First-principles data

| Crystal | Symmetry | Theory | Remark | Energy of formation [eV/atom] | measured |
|---|---|---|---|---|---|
| monoclinic Ta₃HfN₆ | P2₁/m | DFT (r2SCAN) | - | -1.38 | - |
| hexagonal Al₄Zr₅ | P6₃/mcm | DFT (PBEsol) | - | -0.43 | formation enthalpy = -468 kJ/mol (Knudsen effusion) |
| rhombohedral AgCu₂RhMg₄ | R3̄m | DFT (PBEsol) | - | -0.20 | - |
| tetragonal Pt₂FeMg | P4/mmm | hybrid DFT (HSE06) | - | -0.74 | - |
| (NH4)2ZnF4 | P21/c | r2SCAN+rVV10 | - | -1.30 | - |
| orthorhombic CuNi₂Hf₃ | Cmmm | DFT (r2SCAN) | - | -0.29 | - |
| Ge2Sn | P4/nmm | SCAN+rVV10 | - | 0.28 | - |
| monoclinic Ge₂Te₃ | C2 | r2SCAN+D4 | - | -0.04 | - |
| orthorhombic ZrGe₂ | Cmcm | r2SCAN+rVV10 | - | -0.66 | - |
| tetragonal MoTi₄ | I4/m | DFT (r2SCAN) | - | -0.03 | - |
| rhombohedral EuPbBr₄ | R3̄m | r2SCAN+rVV10 | - | -1.64 | - |
| monoclinic Au₆PdCoMn | Cm | rVV10 | doubtful: it includes the strain energy of another functional's geometry | 0.04 | - |
| cubic PtYBa₂O₆ | Fm3̄m | DFT (r2SCAN) | - | -2.51 | - |
| orthorhombic Mo₃YBa₄O₁₂ | Immm | r2SCAN+U | - | -2.85 | - |
| orthorhombic Rh₃LaGeB | Cmcm | DFT (r2SCAN) | - | -0.78 | - |
| monoclinic HgCe₂K₃S₆ | C2/m | r2SCAN+rVV10 | - | -1.64 | - |
| monoclinic ordered Sb₂S₀.₅Se₂.₅ | C2/m | hybrid DFT (HSE06) | doubtful: it includes the strain energy of another functional's geometry | -0.18 | - |
| orthorhombic CdPdCa | Pnma | DFT (r2SCAN) | - | -0.63 | - |
| monoclinic NiTi₂As | P2₁/m | MACE-MPA-0 (machine-learned potential) | - | -0.69 | - |
| rhombohedral SnBi₂CaO₆ | R3 | DFT (r2SCAN) | - | -1.85 | - |
| Cs2AgSbCl6 double perovskite | Fm-3m | revPBE+D3 | - | -1.42 | - |
| monoclinic PtK₂S₁₅ | Cc | r2SCAN+rVV10 | - | -0.34 | - |
| NbRuAs | F-43m | rSCAN | - | -0.61 | - |
| rhombohedral HfAc₂SrO₆ | R3 | DFT (r2SCAN) | - | -3.57 | - |